DFT results

Within DFT-LDA, NiSbTe4 (P2/m) is found to have a bulk modulus of 56 GPa.

YbAs (ytterbium monoarsenide) (#225) was studied in DFT (PBEsol), where its average linear CTE at 300 K from full quasi-harmonic PBEsol calculations equals 14.5 ppm/°C and its proportion of the expansion from γ > 0 modes offset by γ < 0 modes at 300 K in PBEsol equals 0.0 %.

Within r²SCAN+rVV10, AlNbSe4Br4 (#2) is found to have a theoretical density of 4.43 g cm⁻³, a formation energy with respect to competing phases of 24 meV per atom and a crystal binding energy relative to isolated atoms of 3.59 eV atom⁻¹.

Within hybrid DFT (HSE06), RbBa2Ta3O10 (I4mm) is found to have a computed smallest direct gap of 2.89 eV.

Within DFT (PBE), B2 IrAl is found to have an atomic volume of 14 Å^3/atom.

Within r²SCAN+rVV10, an atomically thin sheet of GeBiSbTe4 (#160) (1L) (remark: doubtful: it includes the strain energy of another functional's geometry) is found to have an energy of cleavage of 0.3 J m⁻².

Within r²SCAN+rVV10, WFeSn (F-43m) is found to have a theoretical density of 12.03 g cm⁻³, a formation energy with respect to competing phases of 307 meV per atom and a crystal binding energy relative to isolated atoms of 5.29 eV atom⁻¹.

ZrTiRh4Sn2 (P4/mmm) was studied in DFT (r2SCAN), where its theoretical density equals 10.09 g cm⁻³, its crystal binding energy relative to isolated atoms equals 5.64 eV atom⁻¹ and its DOS at the Fermi level equals 0.51 per eV per atom.

Lu2HfRe5Al (#166) was studied in DFT (r2SCAN), where its theoretical density equals 15.65 g cm⁻³, its crystal binding energy relative to isolated atoms equals 6.67 eV atom⁻¹ and its DOS at the Fermi level equals 0.55 per eV per atom.

Rb2SrGeO4 (#11) was studied in hybrid DFT (HSE06), where its computed smallest direct gap equals 4.80 eV.

Within hybrid DFT (HSE06), Ca6Sn2Ge (#189) is found to have a computed smallest direct gap of 0.34 eV.

Within DFT (PBE), EuNi2As2 (#129) is found to have a theoretical density of 8.24 g cm⁻³, a crystal binding energy relative to isolated atoms of 4.23 eV atom⁻¹ and a DOS at the Fermi level of 0.87 per eV per atom.

Cs3SrCl5 (#8) was studied in DFT (PBEsol), where its net spin moment equals 0.0 μB per atom.

SnSi3 (#156) (lattice fixed to that of GeSi3) was studied in PET-OMat-S (machine-learned potential), where its softest optical mode frequency at q = 0 (negative if unstable) equals 36.37 cm^-1.

Within DFT (PBE), CsAu4Sn3(102) (#123) is found to have a surface energy σ of 0.2 J m⁻².

RaPdH3 (#139) was studied in hybrid DFT (HSE06), where its atomic volume equals 15 Å^3/atom.

Within PBE+D3(BJ), GeP (germanium monophosphide) (#12) is found to have a formation energy per atom of 0.0 eV atom⁻¹. As measured, GeP (C2/m) has a formation enthalpy of -24.37 kJ/mol (298 K, dissociation pressure).

Within PBE+D3(BJ), an atomically thin sheet of BiSbSeTe2 (#6) (1L) is found to have an energy of cleavage of 0.4 J m⁻².

Within CHGNet 0.3.0 (machine-learned potential), PtPdGeSi (#11) (+0.5% biaxial strain parallel to (100)) is found to have an atomic volume of 16 Å^3/atom.

Within DFT (r2SCAN), V2N3 (#62) is found to have a theoretical density of 5.81 g cm⁻³, a formation energy with respect to competing phases of 301 meV per atom, a crystal binding energy relative to isolated atoms of 5.53 eV atom⁻¹ and a DOS at the Fermi level of 0.31 per eV per atom.

Within PET-MAD, harmonic (on a structure that the potential relaxed and DFT didn't), GaAlN2 (Pmn21) is found to have a frequency of the softest zone-centre optic mode with a machine-learning interatomic potential (negative when imaginary) of 169 cm^-1, a MLIP highest zone-center phonon frequency without the non-analytical correction of 745 cm^-1, a lowest cell-doubling zone-boundary phonon frequency (MLIP, imaginary modes shown as negative) of 89 cm^-1, an imaginary soft-mode frequency from an ML potential (most negative value, 0 if none) of 0 cm^-1, a highest phonon frequency from a machine-learned interatomic potential of 816 cm^-1 and an average vibrational frequency calculated with a machine-learned force field of 473 cm^-1.

Within vdW-DF-cx, AuCl (aurous chloride) (#138) is found to have a net spin moment of 0.0 μB per atom.

Within DFT (PBEsol), LiAgCl2 (R3m) is found to have a static dielectric constant κ of 6.

GaAlSb2 (#115) was studied in DFT (PBEsol), where its C13 equals 39.00 GPa, its C33 equals 80.82 GPa, its C44 equals 37.86 GPa, its VRH Poisson's ratio equals 0.262, its theoretical Vickers hardness (H_v, empirical model) equals 4.545 GPa and its polycrystalline P-wave velocity equals 4.373 km/s. Measurements on Al0.5Ga0.5Sb (alloy, F-43m) find a Knoop hardness of 335 kgf/mm² (polycrystal).